{"compound": "rhombohedral Ti9Cd2Tl2Al2C5", "space_group": "R3m, #160", "method": "r2SCAN+rVV10, harmonic", "first phonon band gap edge ratio from r2SCAN (upper/lower, 1 when there is no gap)": 1.36, "zero-point energy (ZPE) calculated with r2SCAN [meV atom⁻¹]": 58.6, "DFT (r2SCAN) vibrational entropy at T = 298 K [J/(mol K)]": 460}
{"compound": "a-B0.478C0.076N0.446:H (8 at.% H, 2.928 g/cm3)", "method": "r2SCAN+rVV10", "remark": "a learned potential made the glass; the glass is under strong stress", "vibrational entropy at 300 K [k_B per atom]": 0.612, "zero-point energy [meV atom⁻¹]": 165}
{"compound": "monoclinic Ti4Ta4W3 (100) surface", "space_group": "C2/m, #12", "system": "14.4 Å film", "method": "PBEsol+DMFT", "electronic heat capacity coefficient [mJ/(mol K²)]": 37.49}
{"compound": "VWFe2", "space_group": "P4/mmm", "method": "PBEsol+DMFT", "electronic heat capacity coefficient [mJ/(mol K²)]": 5.604}
{"compound": "tetragonal Zr2PdZn", "space_group": "P4/mmm, #123", "method": "DFT-r2SCAN", "E above hull [meV atom⁻¹]": 74, "atomization energy per atom [eV per atom]": 4.67, "DOS at EF [per eV per atom]": 0.66, "γ_band [mJ/(mol K²)]": 6.24, "volumetric mass density [g/cc]": 7.94}
{"compound": "tetragonal SrPdSb3", "space_group": "I4mm, #107", "method": "PBEsol+DMFT", "electronic heat capacity coefficient [mJ/(mol K²)]": 4.275}
{"compound": "monoclinic Mg2Cu2Al3", "space_group": "C2/m, #12", "method": "DFT-r2SCAN", "E above hull [meV atom⁻¹]": 28, "atomization energy per atom [eV per atom]": 3.31, "DOS at EF [per eV per atom]": 0.25, "γ_band [mJ/(mol K²)]": 4.20, "volumetric mass density [g/cc]": 3.75}
{"compound": "cubic Ni3PdSi8", "space_group": "Pm-3m, #221", "method": "PET-OMAD-S (machine-learned potential)", "average linear thermal expansion coefficient at 300 K [10⁻⁶/K]": 11.21, "Grüneisen parameter at 300 K": 1.827, "Cp(300 K) [J/(mol K)]": 266.4, "S(298.15 K) [J/(mol K)]": 281.2}
{"compound": "orthorhombic Sr2ZnSbP", "space_group": "Cmc2_1, #36", "method": "r2SCAN+rVV10", "50 K vibrational entropy [J/(mol K)]": 27.0, "100 K vibrational entropy [J/(mol K)]": 76.5, "200 K vibrational entropy [J/(mol K)]": 148.0, "298 K vibrational entropy [J/(mol K)]": 194.5, "600 K vibrational entropy [J/(mol K)]": 279.5, "1000 K vibrational entropy [J/(mol K)]": 343.0}
{"compound": "trigonal Ta4W2Mo3", "space_group": "P-3m1, #164", "method": "PBEsol+DMFT", "electronic heat capacity coefficient [mJ/(mol K²)]": 11.313}
{"compound": "orthorhombic Ti11Ni4Ga9", "space_group": "Cmmm, #65", "method": "DFT-r2SCAN", "E above hull [meV atom⁻¹]": 32, "atomization energy per atom [eV per atom]": 4.50, "DOS at EF [per eV per atom]": 0.47, "γ_band [mJ/(mol K²)]": 26.9, "volumetric mass density [g/cc]": 6.49}
{"compound": "trigonal V2W4C3N3", "space_group": "P3m1, #156", "system": "on the lattice of Nb2W4C3N3", "method": "PBEsol+DMFT", "electronic heat capacity coefficient [mJ/(mol K²)]": 7.91}
{"compound": "rhombohedral RbBiTe2", "space_group": "R-3m, #166", "method": "r2SCAN+rVV10", "50 K vibrational entropy [J/(mol K)]": 46.8, "100 K vibrational entropy [J/(mol K)]": 101.6, "200 K vibrational entropy [J/(mol K)]": 166.4, "298 K vibrational entropy [J/(mol K)]": 205.6, "600 K vibrational entropy [J/(mol K)]": 274.8, "1000 K vibrational entropy [J/(mol K)]": 325.6}
{"compound": "trigonal CaLa2In3", "space_group": "P-3m1, #164", "method": "DFT-r2SCAN", "E above hull [meV atom⁻¹]": 11, "atomization energy per atom [eV per atom]": 3.48, "DOS at EF [per eV per atom]": 0.58, "γ_band [mJ/(mol K²)]": 8.16, "volumetric mass density [g/cc]": 6.06}
{"compound": "cubic Cs4SiTe4", "space_group": "P-43n, #218", "method": "r2SCAN+rVV10", "CV at 50 K [J/(mol K)]": 151.2, "CV at 100 K [J/(mol K)]": 189.0, "CV at 200 K [J/(mol K)]": 210.6, "CV at 298 K [J/(mol K)]": 217.8, "CV at 600 K [J/(mol K)]": 222.3, "CV at 1000 K [J/(mol K)]": 224.1}
{"compound": "hexagonal Y3Pd2PtIn3", "space_group": "P-62m, #189", "method": "DFT-r2SCAN", "E above hull [meV atom⁻¹]": 32, "atomization energy per atom [eV per atom]": 4.67, "DOS at EF [per eV per atom]": 0.90, "γ_band [mJ/(mol K²)]": 18.99, "volumetric mass density [g/cc]": 8.62, "formation energy per atom including spin-orbit coupling [eV per atom]": -0.951}
{"compound": "tetragonal ZrCo2Al", "space_group": "P4/mmm, #123", "system": "P4/mmm order with 33% unlike pairs", "method": "PBEsol+DMFT", "electronic heat capacity coefficient [mJ/(mol K²)]": 9.216}
{"compound": "triclinic Rb2CuCr4O14·2H2O", "space_group": "P-1, #2", "method": "DFT-r2SCAN", "50 K vibrational entropy [J/(mol K)]": 89, "100 K vibrational entropy [J/(mol K)]": 219, "200 K vibrational entropy [J/(mol K)]": 429, "298 K vibrational entropy [J/(mol K)]": 594, "600 K vibrational entropy [J/(mol K)]": 950, "1000 K vibrational entropy [J/(mol K)]": 1253}
{"compound": "tetragonal MgHf2Ni9", "space_group": "P4/mmm, #123", "method": "PBEsol+DMFT", "electronic heat capacity coefficient [mJ/(mol K²)]": 41.26}
{"compound": "tetragonal ordered TaW0.5Mo0.5", "space_group": "P4/mmm, #123", "method": "PBEsol+DMFT", "electronic heat capacity coefficient [mJ/(mol K²)]": 3.418}
{"compound": "tetragonal LuPt2Si2", "space_group": "P4/nmm, #129", "method": "DFT-r2SCAN", "E above hull [meV atom⁻¹]": 0.0, "atomization energy per atom [eV per atom]": 6.09, "DOS at EF [per eV per atom]": 0.45, "γ_band [mJ/(mol K²)]": 5.35, "volumetric mass density [g/cc]": 12.33, "formation energy per atom including spin-orbit coupling [eV per atom]": -1.069}
{"compound": "Y3Mg3Au2Zn", "space_group": "P-62m", "method": "DFT-r2SCAN", "E above hull [meV atom⁻¹]": 0.0, "atomization energy per atom [eV per atom]": 3.47, "DOS at EF [per eV per atom]": 0.68, "γ_band [mJ/(mol K²)]": 14.31, "volumetric mass density [g/cc]": 6.52, "formation energy per atom including spin-orbit coupling [eV per atom]": -0.622}
{"compound": "cubic V2MoRu", "space_group": "Fm-3m, #225", "method": "DFT-r2SCAN", "softest optical mode frequency at q = 0 (negative if unstable) [cm^-1]": 198.7, "average linear thermal expansion coefficient at 300 K [10⁻⁶/K]": 6.066, "Grüneisen parameter at 300 K": 1.703, "Cp(300 K) [J/(mol K)]": 92.80, "S(298.15 K) [J/(mol K)]": 103.76}
{"compound": "tetragonal IrCo2Pt (100) surface", "space_group": "P4/nmm, #129", "system": "3.7 Å film", "method": "PBEsol+DMFT", "electronic heat capacity coefficient [mJ/(mol K²)]": 71.96}
{"compound": "cubic CrRh3", "space_group": "Pm-3m, #221", "method": "DFT-r2SCAN", "E above hull [meV atom⁻¹]": 0.0, "atomization energy per atom [eV per atom]": 5.11, "DOS at EF [per eV per atom]": 0.95, "γ_band [mJ/(mol K²)]": 8.92, "volumetric mass density [g/cc]": 11.05}
{"compound": "Zr6PtBi", "space_group": "Pm-3", "method": "DFT-r2SCAN", "E above hull [meV atom⁻¹]": 54, "atomization energy per atom [eV per atom]": 5.71, "DOS at EF [per eV per atom]": 0.56, "γ_band [mJ/(mol K²)]": 10.56, "volumetric mass density [g/cc]": 9.20, "formation energy per atom including spin-orbit coupling [eV per atom]": -0.431}
{"compound": "amorphous Zn57In43 oxide", "method": "r2SCAN+rVV10", "remark": "a learned potential made the glass", "vibrational entropy at 300 K [k_B per atom]": 2.81, "zero-point energy [meV atom⁻¹]": 58.0}
{"compound": "monoclinic SrScO2", "space_group": "P2_1/m, #11", "method": "PET-MAD, harmonic, on a structure that the potential relaxed and DFT didn't", "upper-to-lower edge frequency ratio of the lowest phonon band gap (machine-learning potential, 1 if no gap)": 1, "zero-point vibrational energy (ZPVE) from a machine-learning interatomic potential [meV atom⁻¹]": 55.3, "vibrational contribution to the entropy at T = 298 K (ML potential) [J/(mol K)]": 94.0}
{"compound": "rhombohedral PdTe (palladium monotelluride)", "space_group": "R-3m, #166", "expt.": "PdTe (P63/mmc): Sommerfeld coefficient 6.3 mJ/(mol K²) (below 10 K, from the heat capacity, on a polycrystal)", "method": "PBEsol+DMFT", "electronic heat capacity coefficient [mJ/(mol K²)]": 2.418}
{"compound": "monoclinic C20H12MnN2O4", "space_group": "C2/c, #15", "method": "r2SCAN+rVV10", "50 K vibrational entropy [J/(mol K)]": 51, "100 K vibrational entropy [J/(mol K)]": 129, "200 K vibrational entropy [J/(mol K)]": 273, "298 K vibrational entropy [J/(mol K)]": 398, "600 K vibrational entropy [J/(mol K)]": 745, "1000 K vibrational entropy [J/(mol K)]": 1104}
{"compound": "tetragonal PtAgAu2", "space_group": "P4/mmm, #123", "method": "DFT-r2SCAN", "E above hull [meV atom⁻¹]": 25, "atomization energy per atom [eV per atom]": 3.88, "DOS at EF [per eV per atom]": 0.36, "γ_band [mJ/(mol K²)]": 3.40, "volumetric mass density [g/cc]": 17.22, "formation energy per atom including spin-orbit coupling [eV per atom]": -0.021}
{"compound": "tetragonal CrPdPt6", "space_group": "P4/mmm, #123", "method": "DFT-r2SCAN", "E above hull [meV atom⁻¹]": 0.0, "atomization energy per atom [eV per atom]": 5.41, "DOS at EF [per eV per atom]": 1.25, "γ_band [mJ/(mol K²)]": 23.60, "volumetric mass density [g/cc]": 18.42, "formation energy per atom including spin-orbit coupling [eV per atom]": -0.193}